We ran r²SCAN on HfSnO3 in P2_1/m, No. 11 and found that its lowest optical phonon at the zone centre (negative if imaginary) is 76.83 cm⁻¹, its mean linear thermal expansion coefficient at 300 K is 8.164 10⁻⁶/K, its mean Grüneisen parameter at 300 K is 0.988, its heat capacity at constant pressure at 300 K is 100.40 J/(mol K) and its entropy at 298.15 K is 111.75 J/(mol K).
We ran GGA-PBEsol on LuOF in Pnma, No. 62 and found that its lowest optical phonon at the zone centre (negative if imaginary) is 60.47 cm⁻¹, its mean linear thermal expansion coefficient at 300 K is 8.164 10⁻⁶/K, its mean Grüneisen parameter at 300 K is 1.121, its heat capacity at constant pressure at 300 K is 62.61 J/(mol K) and its entropy at 298.15 K is 68.61 J/(mol K).
We ran GGA-PBEsol on AlNb in P6_3/mmc, No. 194 and found that its lowest optical phonon at the zone centre (negative if imaginary) is 99.62 cm⁻¹, its mean linear thermal expansion coefficient at 300 K is 6.978 10⁻⁶/K, its thermal expansion coefficient across the c axis at 300 K is 7.150 10⁻⁶/K, its thermal expansion coefficient along the c axis at 300 K is 6.635 10⁻⁶/K, its mean Grüneisen parameter at 300 K is 1.359 and its heat capacity at constant pressure at 300 K is 46.86 J/(mol K).
We ran PET-OMAD-S (machine-learned potential) on Ta3Ga2 in P4/mbm and found that its lowest optical phonon at the zone centre (negative if imaginary) is 77.15 cm⁻¹, its mean linear thermal expansion coefficient at 300 K is 7.186 10⁻⁶/K, its mean Grüneisen parameter at 300 K is 1.648, its heat capacity at constant pressure at 300 K is 118.65 J/(mol K) and its entropy at 298.15 K is 168.15 J/(mol K).
We ran PET-OMAD-S (machine-learned potential) on B4PAs2Sb in Pmm2, No. 25 and found that its lowest optical phonon at the zone centre (negative if imaginary) is 123.1 cm⁻¹, its mean linear thermal expansion coefficient at 300 K is 3.371 10⁻⁶/K, its mean Grüneisen parameter at 300 K is 0.659, its heat capacity at constant pressure at 300 K is 137.92 J/(mol K) and its entropy at 298.15 K is 130.64 J/(mol K).
When AuCa2Sb in Fm-3m, No. 225 is calculated with r²SCAN, the lowest optical phonon at the zone centre (negative if imaginary) is 44.43 cm⁻¹, the mean linear thermal expansion coefficient at 300 K is 22.56 10⁻⁶/K, the mean Grüneisen parameter at 300 K is 2.145, the heat capacity at constant pressure at 300 K is 101.24 J/(mol K) and the entropy at 298.15 K is 186.96 J/(mol K).
When Mo6PtAg in Pm-3 is calculated with GGA-PBEsol, the lowest optical phonon at the zone centre (negative if imaginary) is 99.34 cm⁻¹, the mean linear thermal expansion coefficient at 300 K is 6.960 10⁻⁶/K, the mean Grüneisen parameter at 300 K is 2.146, the heat capacity at constant pressure at 300 K is 195.52 J/(mol K) and the entropy at 298.15 K is 264.00 J/(mol K).
In experiments on BeO (P63mc), the linear thermal expansion coefficient is 8.5 10⁻⁶/K (hexagonal, single crystal, in the basal plane, 293 to 1073 K), the linear thermal expansion coefficient is 7.8 10⁻⁶/K (along c, 301 to 1022 K), the heat capacity is 25.76 J/(mol K) (300 K) and the standard entropy is 14.14 J/(mol K) (298.15 K). When wurtzite BeO in P6_3mc, No. 186 is calculated with GGA-PBEsol, the lowest optical phonon at the zone centre (negative if imaginary) is 323.7 cm⁻¹, the thermal expansion coefficient across the c axis at 300 K is 4.517 10⁻⁶/K, the thermal expansion coefficient along the c axis at 300 K is 3.992 10⁻⁶/K, the heat capacity at constant pressure at 300 K is 25.88 J/(mol K) and the entropy at 298.15 K is 14.204 J/(mol K).
We ran PET-OMAD-S (machine-learned potential) on AlAuZr in F-43m, No. 216 and found that its lowest optical phonon at the zone centre (negative if imaginary) is 193.9 cm⁻¹, its mean linear thermal expansion coefficient at 300 K is 7.969 10⁻⁶/K, its mean Grüneisen parameter at 300 K is 1.613, its heat capacity at constant pressure at 300 K is 70.38 J/(mol K) and its entropy at 298.15 K is 95.79 J/(mol K).
When IrRu in P4/mmm, No. 123 is calculated with GGA-PBEsol, the lowest optical phonon at the zone centre (negative if imaginary) is 158.5 cm⁻¹, the mean linear thermal expansion coefficient at 300 K is 6.378 10⁻⁶/K, the thermal expansion coefficient across the c axis at 300 K is 6.038 10⁻⁶/K, the thermal expansion coefficient along the c axis at 300 K is 7.057 10⁻⁶/K, the mean Grüneisen parameter at 300 K is 2.408 and the heat capacity at constant pressure at 300 K is 49.10 J/(mol K).
When CuW2 in Fmmm, No. 69 is calculated with GGA-PBEsol, the lowest optical phonon at the zone centre (negative if imaginary) is 76.89 cm⁻¹, the mean linear thermal expansion coefficient at 300 K is 7.349 10⁻⁶/K, the mean Grüneisen parameter at 300 K is 2.033, the heat capacity at constant pressure at 300 K is 73.65 J/(mol K) and the entropy at 298.15 K is 105.72 J/(mol K).
We ran r²SCAN on VGe2 in I4/mmm and found that its lowest optical phonon at the zone centre (negative if imaginary) is 166.4 cm⁻¹, its mean linear thermal expansion coefficient at 300 K is 11.47 10⁻⁶/K, its thermal expansion coefficient across the c axis at 300 K is 10.95 10⁻⁶/K, its thermal expansion coefficient along the c axis at 300 K is 12.50 10⁻⁶/K, its mean Grüneisen parameter at 300 K is 1.861 and its heat capacity at constant pressure at 300 K is 71.67 J/(mol K).
Measurements on Sc2S3 (Fddd) find a standard entropy of 29.5 cal/(mol K) (298 K). We ran r²SCAN on Sc2S3 in Immm, No. 71 and found that its lowest optical phonon at the zone centre (negative if imaginary) is 129.2 cm⁻¹, its mean linear thermal expansion coefficient at 300 K is 9.247 10⁻⁶/K, its mean Grüneisen parameter at 300 K is 0.990, its heat capacity at constant pressure at 300 K is 112.85 J/(mol K) and its entropy at 298.15 K is 131.45 J/(mol K).
We ran GGA-PBEsol on Cu2PdPt in Fm-3m, No. 225 and found that its lowest optical phonon at the zone centre (negative if imaginary) is 138.4 cm⁻¹, its mean linear thermal expansion coefficient at 300 K is 11.38 10⁻⁶/K, its mean Grüneisen parameter at 300 K is 2.287, its heat capacity at constant pressure at 300 K is 99.20 J/(mol K) and its entropy at 298.15 K is 144.20 J/(mol K).
We ran GGA-PBEsol on Ba2MgAl2As4 in C2/m and found that its lowest optical phonon at the zone centre (negative if imaginary) is 48.22 cm⁻¹, its mean linear thermal expansion coefficient at 300 K is 15.09 10⁻⁶/K, its mean Grüneisen parameter at 300 K is 1.369, its heat capacity at constant pressure at 300 K is 215.01 J/(mol K) and its entropy at 298.15 K is 328.95 J/(mol K).
In the lab, ScVO4 (I41/amd) shows a linear thermal expansion coefficient of 4.05 10⁻⁶/K (zircon, along a, 293 to 1473 K, high-temperature XRD). When zircon-type ScVO4 in I41/amd is calculated with PET-OMAD-S (machine-learned potential), the lowest optical phonon at the zone centre (negative if imaginary) is 107.4 cm⁻¹, the mean linear thermal expansion coefficient at 300 K is 5.708 10⁻⁶/K, the mean Grüneisen parameter at 300 K is 0.982, the heat capacity at constant pressure at 300 K is 111.60 J/(mol K) and the entropy at 298.15 K is 112.20 J/(mol K).
When PtCu3 in Pm-3m is calculated with r²SCAN, the lowest optical phonon at the zone centre (negative if imaginary) is 141.7 cm⁻¹, the mean linear thermal expansion coefficient at 300 K is 11.96 10⁻⁶/K, the mean Grüneisen parameter at 300 K is 2.164, the heat capacity at constant pressure at 300 K is 97.96 J/(mol K) and the entropy at 298.15 K is 137.32 J/(mol K).
When GeSi3 in Fmm2 is calculated with GGA-PBEsol, the lowest optical phonon at the zone centre (negative if imaginary) is 115.8 cm⁻¹, the mean linear thermal expansion coefficient at 300 K is 2.587 10⁻⁶/K, the mean Grüneisen parameter at 300 K is 0.388, the heat capacity at constant pressure at 300 K is 83.68 J/(mol K) and the entropy at 298.15 K is 93.64 J/(mol K).
When Y3MgO in Pm-3m, No. 221 is calculated with r²SCAN, the lowest optical phonon at the zone centre (negative if imaginary) is 131.9 cm⁻¹, the mean linear thermal expansion coefficient at 300 K is 10.75 10⁻⁶/K, the mean Grüneisen parameter at 300 K is 1.392, the heat capacity at constant pressure at 300 K is 118.95 J/(mol K) and the entropy at 298.15 K is 158.75 J/(mol K).
When AlSc3N in Pm-3m, No. 221 is calculated with PET-OMAD-S (machine-learned potential), the lowest optical phonon at the zone centre (negative if imaginary) is 217.8 cm⁻¹, the mean linear thermal expansion coefficient at 300 K is 8.921 10⁻⁶/K, the mean Grüneisen parameter at 300 K is 1.369, the heat capacity at constant pressure at 300 K is 107.60 J/(mol K) and the entropy at 298.15 K is 111.15 J/(mol K).
We ran r²SCAN on Ge2Si3 in Imma and found that its lowest optical phonon at the zone centre (negative if imaginary) is 75.34 cm⁻¹, its mean linear thermal expansion coefficient at 300 K is 3.494 10⁻⁶/K, its mean Grüneisen parameter at 300 K is 0.550, its heat capacity at constant pressure at 300 K is 105.40 J/(mol K) and its entropy at 298.15 K is 120.35 J/(mol K).
When GaAl5As6 in C222 is calculated with PET-OMAD-S (machine-learned potential), the lowest optical phonon at the zone centre (negative if imaginary) is 76.67 cm⁻¹, the mean linear thermal expansion coefficient at 300 K is 4.165 10⁻⁶/K, the mean Grüneisen parameter at 300 K is 0.514, the heat capacity at constant pressure at 300 K is 268.7 J/(mol K) and the entropy at 298.15 K is 348.4 J/(mol K).
We ran r²SCAN on Al2Pd in P-62m, No. 189 and found that its lowest optical phonon at the zone centre (negative if imaginary) is 37.90 cm⁻¹, its mean linear thermal expansion coefficient at 300 K is 14.42 10⁻⁶/K, its mean Grüneisen parameter at 300 K is 2.231, its heat capacity at constant pressure at 300 K is 70.89 J/(mol K) and its entropy at 298.15 K is 86.82 J/(mol K).
When SiC (P63mc) is measured, the linear thermal expansion coefficient is 4 10⁻⁶/K (4H), the linear thermal expansion coefficient is 4.2 10⁻⁶/K (4H, in the basal plane), the linear thermal expansion coefficient is 4.68 10⁻⁶/K (4H, along c) and the heat capacity is 27.6 J/(mol K) (4H, 298 K). When SiC (phase not stated) is measured, the Grüneisen parameter is 0.76 (high-temperature value, thermal expansion). We ran r²SCAN on 4H-SiC in P63mc (started as P63mc) and found that its lowest optical phonon at the zone centre (negative if imaginary) is 200.3 cm⁻¹, its mean linear thermal expansion coefficient at 300 K is 2.297 10⁻⁶/K, its thermal expansion coefficient across the c axis at 300 K is 2.251 10⁻⁶/K, its thermal expansion coefficient along the c axis at 300 K is 2.391 10⁻⁶/K, its mean Grüneisen parameter at 300 K is 0.733 and its heat capacity at constant pressure at 300 K is 26.66 J/(mol K).
We ran PET-OMAD-S (machine-learned potential) on CdBeSe2 in I-42d and found that its lowest optical phonon at the zone centre (negative if imaginary) is 62.05 cm⁻¹, its mean linear thermal expansion coefficient at 300 K is 5.194 10⁻⁶/K, its mean Grüneisen parameter at 300 K is 0.567, its heat capacity at constant pressure at 300 K is 88.80 J/(mol K) and its entropy at 298.15 K is 129.48 J/(mol K).
Experiment gives AlTi (L1_0, P4/mmm) a linear thermal expansion coefficient of 11 10⁻⁶/K. Experiment gives AlTi (P4/mmm) a heat capacity of 48.6 J/(mol K) and a standard entropy of 52.3 J/(mol K) (298 K). When AlTi in Pnma, No. 62 is calculated with r²SCAN, the lowest optical phonon at the zone centre (negative if imaginary) is 156.6 cm⁻¹, the mean linear thermal expansion coefficient at 300 K is 8.727 10⁻⁶/K, the mean Grüneisen parameter at 300 K is 1.398, the heat capacity at constant pressure at 300 K is 45.06 J/(mol K) and the entropy at 298.15 K is 45.96 J/(mol K).
Experiment gives Al2Ru (orthorhombic TiSi2 type, Fddd) at ambient pressure a heat capacity of 62.01 J/(mol K) (ceramic, 300 K, laser flash). We ran GGA-PBEsol on C54 Al2Ru (at 2 GPa) and found that its lowest optical phonon at the zone centre (negative if imaginary) is 136.2 cm⁻¹, its mean linear thermal expansion coefficient at 300 K is 7.621 10⁻⁶/K, its mean Grüneisen parameter at 300 K is 1.648, its heat capacity at constant pressure at 300 K is 64.65 J/(mol K) and its entropy at 298.15 K is 64.20 J/(mol K).
We ran r²SCAN on CdHgSTe in R3m, No. 160 and found that its lowest optical phonon at the zone centre (negative if imaginary) is 21.01 cm⁻¹, its mean linear thermal expansion coefficient at 300 K is 8.778 10⁻⁶/K, its mean Grüneisen parameter at 300 K is 0.930, its heat capacity at constant pressure at 300 K is 96.80 J/(mol K) and its entropy at 298.15 K is 185.88 J/(mol K).
When B3PAsSb in Cm, No. 8 is calculated with GGA-PBEsol, the lowest optical phonon at the zone centre (negative if imaginary) is 145.3 cm⁻¹, the mean linear thermal expansion coefficient at 300 K is 3.713 10⁻⁶/K, the mean Grüneisen parameter at 300 K is 0.759, the heat capacity at constant pressure at 300 K is 102.06 J/(mol K) and the entropy at 298.15 K is 95.22 J/(mol K).
We ran r²SCAN on Lu2C3N6 in C2/m, No. 12 and found that its lowest optical phonon at the zone centre (negative if imaginary) is 98.48 cm⁻¹, its mean linear thermal expansion coefficient at 300 K is 8.270 10⁻⁶/K, its mean Grüneisen parameter at 300 K is 1.166, its heat capacity at constant pressure at 300 K is 179.9 J/(mol K) and its entropy at 298.15 K is 189.8 J/(mol K).
We ran PET-OMAD-S (machine-learned potential) on Sc2C in Fd-3m, No. 227 and found that its lowest optical phonon at the zone centre (negative if imaginary) is 172.1 cm⁻¹, its mean linear thermal expansion coefficient at 300 K is 7.469 10⁻⁶/K, its mean Grüneisen parameter at 300 K is 0.840, its heat capacity at constant pressure at 300 K is 62.61 J/(mol K) and its entropy at 298.15 K is 62.79 J/(mol K).
When AlInPSb in P222_1, No. 17 is calculated with r²SCAN, the lowest optical phonon at the zone centre (negative if imaginary) is 53.34 cm⁻¹, the mean linear thermal expansion coefficient at 300 K is 4.528 10⁻⁶/K, the mean Grüneisen parameter at 300 K is 0.606, the heat capacity at constant pressure at 300 K is 90.96 J/(mol K) and the entropy at 298.15 K is 129.20 J/(mol K).